With r²SCAN, quasi-harmonic to first order, at constant pressure, with the electrons' part, if any, we obtain for HfZr$_{7}$ (P$\bar{6}$m2, no. 187) a C$_{p}$(300 K) from r2SCAN of 199.2 J/(mol K).
With r²SCAN, quasi-harmonic to first order, at constant pressure, with the electrons' part, if any, we obtain for ZnMn2O4 (I41/amd) a C$_{p}$(300 K) from r2SCAN of 135.1 J/(mol K).
Calculations on Ca4LaTe5 (I4/mmm) with r²SCAN+rVV10, quasi-harmonic to first order, at constant pressure, with the electrons' part, if any yield a C$_{p}$(300 K) from r2SCAN of 247 J/(mol K).
With r²SCAN, quasi-harmonic to first order, at constant pressure, with the electrons' part, if any, we obtain for Mo4Co3Si5 (Amm2) a C$_{p}$(300 K) from r2SCAN of 268 J/(mol K).
Calculations on Cu$_{2}$MnIn (Fm$\bar{3}$m, no. 225) with r²SCAN, quasi-harmonic to first order, at constant pressure, with the electrons' part, if any yield a C$_{p}$(300 K) from r2SCAN of 100.4 J/(mol K).
With r²SCAN, quasi-harmonic to first order, at constant pressure, with the electrons' part, if any, we obtain for ZrPd$_{2}$ (I4/mmm, no. 139) a C$_{p}$(300 K) from r2SCAN of 75.0 J/(mol K).
With r²SCAN, quasi-harmonic to first order, at constant pressure, with the electrons' part, if any, we obtain for NdTaO4 (I222) a C$_{p}$(300 K) from r2SCAN of 117.0 J/(mol K). Experiment gives NdTaO4 (C2/c) a heat capacity of 121.4 J/(mol K) (powder, 298.15 K, adiabatic calorimetry).
With r²SCAN, quasi-harmonic to first order, at constant pressure, with the electrons' part, if any, we obtain for LaTi$_{4}$Se$_{8}$ (C2, no. 5) a C$_{p}$(300 K) from r2SCAN of 312 J/(mol K).